DFT results

compound  space group  case  experiment  theory  result
rhombohedral ScAlN2  R-3m, no. 166  (0001) in-plane biaxial strain of +1.6%  -  PBEsol  directional harmonic mean hole mass ⟨1/mh*⟩⁻¹ 0.474 m0; E_strain 8.288 meV/atom; average in-plane normal stress (+ tensile, − compressive) 8.509 GPa
CuGaO2  Pna21  -  band gap 1.47 eV (powder, diffuse reflectance absorption edge)  PBEsol+U  calculated smallest valence-to-conduction band gap at the same k-point 0.327 eV
orthorhombic RbTaOCl4  Pmn2_1, no. 31  -  -  r2SCAN+rVV10  lowest optical phonon frequency at Γ 33 1/cm; highest zone-centre phonon wavenumber with the longitudinal-optical (LO) correction 782 1/cm; average polar-mode frequency ⟨ω⟩ 157 1/cm
NiAs-type AuSn  -  under an applied pressure of 6 GPa  -  PBEsol  volumetric strain -5.508 %
hexagonal NaSe  P6_3/mmc, no. 194  -  -  HSE06  calculated minimum direct band gap 1.41 eV
rutile GeO2  P4_2/mnm, no. 136  -  volume 9.20 Å³/atom (diffraction)  CHGNet 0.3.0 (machine-learned potential)  V/N 9.7 Å3/atom
matlockite-type PbFBr  -  -  -  PET-OMAD-S (machine-learned potential)  Voigt–Reuss–Hill shear modulus 16.57 GPa; Hill-averaged Young's modulus 44.03 GPa; elastic stiffness c11 73.40 GPa; elastic stiffness c12 40.09 GPa; elastic stiffness c13 35.61 GPa; elastic stiffness c33 41.25 GPa
(001) C49 TiSi2 surface  -  5.4 Å thick  TiSi2 (Fddd): work function 3.95 eV  PBE  work function Φ 4.46 eV
cubic NiRhCuSn  F-43m, no. 216  -  -  r2SCAN  formation energy per atom -0.20 eV atom⁻¹
trigonal LiScMgSb2  P3m1, no. 156  -  -  r2SCAN  formation energy per atom -0.80 eV atom⁻¹
rhombohedral NaHF2  R-3m, no. 166  -  -  r2SCAN+rVV10  magnetic moment 0.00 μB per atom
Rh6Ge4Bi  P-6m2  -  -  PBE  mass density 10.58 g/cm^3; energy above the convex hull of competing phases 14 meV/atom; cohesive energy 5.15 eV atom⁻¹; D(EF) 0.48 per eV per atom